Simulation summary

Al2O3 [Pna2_1, No. 33] was studied in DFT-r2SCAN, where its theoretical density equals 3.77 g/cc, its decomposition energy (negative if stable) equals 25 meV atom⁻¹ and its E_coh per atom equals 6.42 eV atom⁻¹. Measurements on Al2O3 (Pna21) find a density of 3.72 g/cm³ (κ). Measurements on Al2O3 (phase not stated) find a cohesive energy of 6.428 eV per atom.
Within r2SCAN+rVV10, HgF [I4/mmm, No. 139] is found to have a calculated minimum direct energy gap of 2.88 eV and a calculated band gap with SOC of 1.57 eV.
Within LDA (VWN), GaAuHf [F-43m, No. 216] is found to have a harmonic mean of the directional hole effective masses of 0.764 m0.
Within DFT-r2SCAN, tetradymite-type Sb2Te2Se is found to have a volume per atom of 32.3 A^3/atom. Experimentally, it has a volume of 30.32 Å³/atom (302 K, diffraction).
NiPdAg2O4 [P2/m] was studied in BEEF-vdW, where its lowest zone-center optical phonon frequency (negative if imaginary) equals 36.37 1/cm.
Within DFT-HSE06, ULiRbCl5 [C2/c, No. 15] is found to have a calculated minimum direct energy gap of 3.12 eV.
Within r2SCAN with spin–orbit coupling, conduction electrons in Sn3PbTe4 [Pm-3m, No. 221] (remark: The undoped crystal's own electrons and holes change the coefficient by 10 μV/K or more up to 10¹⁹ per cm³ at 300 K, up to 10²⁰ at 600 K and up to 10²⁰ at 900 K, and the second set's often at heavier doping and lower temperature too. Those values, of which some even have their sign reversed, hang on the overlap, and on giving electrons and holes the same relaxation time. r2SCAN can close a real gap. HSE06 gives these bands no gap) is found to have a 900 K Seebeck coefficient when doped to 1e+18 carriers per cubic centimeter of 94 μV/K, a 900 K Seebeck coefficient when doped to 1e+19 carriers per cubic centimeter of 70 μV/K, a 900 K Seebeck coefficient when doped to 1e+20 carriers per cubic centimeter of -111 μV/K and a 900 K Seebeck coefficient when doped to 1e+21 carriers per cubic centimeter of -133 μV/K.
Within DFT-PBEsol, open-framework Si (Si24) (+3.38% shear deformation between [010] and [100]) is found to have a strain energy Es of 3.592 meV atom⁻¹ and a shear stress of 1.572 GPa.
Within DFT-r2SCAN, HgCdMg2Te4 [I-4, No. 82] is found to have a theoretical density of 5.239 g/cc, an average nearest-neighbor distance of 2.808 angstrom, an a-axis lattice constant of 6.505 angstrom, a c-axis length of 13.06 angstrom and a mean Te-site bond distance (CN = 4) of 2.821 angstrom.
Within DFT-r2SCAN, WVP4 [Cm, No. 8] is found to have a magnitude of the V spin magnetic moment with spin-orbit coupling of 0.44 Bohr magnetons and a spin contribution to the total magnetic moment with SOC of 0.58 μB per formula unit.
Y2La3Mg [P4/mmm, No. 123] was studied in DFT-r2SCAN (remark: doubtful: it relaxed to a cell whose proportions differ from the given one's by over 8%), where its volume per atom equals 34.4 A^3/atom.
Bi2Pd2TiMg [I-42d, No. 122] was studied in DFT-r2SCAN, where its effective mass of electrons equals 0.65 m0.
xenotime YPO4 [I41/amd] was studied in the Bethe-Salpeter equation (on r2SCAN's bands), where its S1 exciton binding energy (BSE) equals 1.241 eV, its energy of the first bright exciton relative to the lowest singlet exciton equals 132 meV, its splitting between the lowest singlet and the first non-dark singlet equals 132 meV, its total oscillator strength per unit volume of the lowest-energy bright exciton equals 6.45 per nm³, its oscillator strength f of the lowest-energy bright exciton, maximized over light polarization equals 9.7 per nm³ and its exciton singlet–triplet splitting equals 121.2 meV.
Within DFT-r2SCAN, SnGa6Zn3 [Cmc2_1, No. 36] is found to have a density of states at the Fermi level of 0.33 per eV per atom.
ZnN [F-43m, No. 216] (at the lattice parameters of CoN) was studied in DFT-PBEsol (remark: without LO-TO splitting), where its ω_max(Γ) equals 633 1/cm.
Within r2SCAN with HSE06 band edges, crystalline HfZrN2 deposited on a-HfO2 (remark: a learned potential made the glass; doubtful) is found to have a hole injection barrier of 3.412 eV.
Hf4InAlC2 [P-6m2] was studied in DFT-r2SCAN, where its ħω_p equals 4.19 eV, its root-mean-square Fermi velocity equals 6.74 ×10⁵ m/s, its λ × ρ0 equals 19.3 ×10⁻¹⁶ Ω m², its smallest principal plasma frequency equals 2.06 eV, its max. plasma freq. equals 4.92 eV and its electrical resistivity times electron mean free path (ρ·λ) for transport along the best axis equals 14.5 ×10⁻¹⁶ Ω m².
LiLa2MoO6 [P21/c] was studied in r2SCAN+U, where its calculated Eg equals 1.30 eV.
Ga substituting for B in Ba4B2N4O [Cmce] (1 in 8) was studied in DFT-HSE06, where its calculated widest band gap in the vicinity of the Fermi level equals 3.683 eV and its calculated energy of the lowest unoccupied state relative to the highest occupied state equals 3.683 eV.
Within DFT-HSE06, Cu3V2O8 [P-1] (remark: without scattering by spins) is found to have a lattice contribution to the a-axis thermal conductivity at 300 K (HSE06 + BTE) of 9.30 W/(m K), a κph,b (300 K, HSE06 BTE) of 9.95 W/(m K), a lattice thermal conductivity along the c axis at 300 K (BTE, HSE06) of 5.19 W/(m K), an orientation-averaged phonon thermal conductivity at 300 K excluding phonon-isotope scattering (BTE with the HSE06 hybrid functional) of 8.06 W/(m K) and a κph at 300 K along the most thermally conductive direction, from the BTE at the HSE06 level of 12.20 W/(m K).
Ca3CsO [Cmcm, No. 63] was studied in DFT-r2SCAN, where its volume per atom equals 44.6 A^3/atom.
Within r2SCAN+rVV10 with HSE06 band edges, a TiO2 (100) (P4_2/mnm)/LiTaO3 (11-20) stack is found to have a VBO (film relative to the substrate) of 1.02 eV and a CBO (film relative to the substrate) of -0.85 eV.
CoOCl [Pmmn, No. 59] was studied in r2SCAN+U+rVV10, where its maximum on-site magnetic moment equals 2.82 Bohr magnetons, its spontaneous magnetization equals 0.00 T and its min(E_non-FM) − EFM equals -216 meV per magnetic atom.
Within r2SCAN+D3(BJ), BiZr5 [Cmmm, No. 65] (remark: doubtful: it includes the strain energy of another functional's geometry) is found to have a formation enthalpy of -0.19 eV atom⁻¹.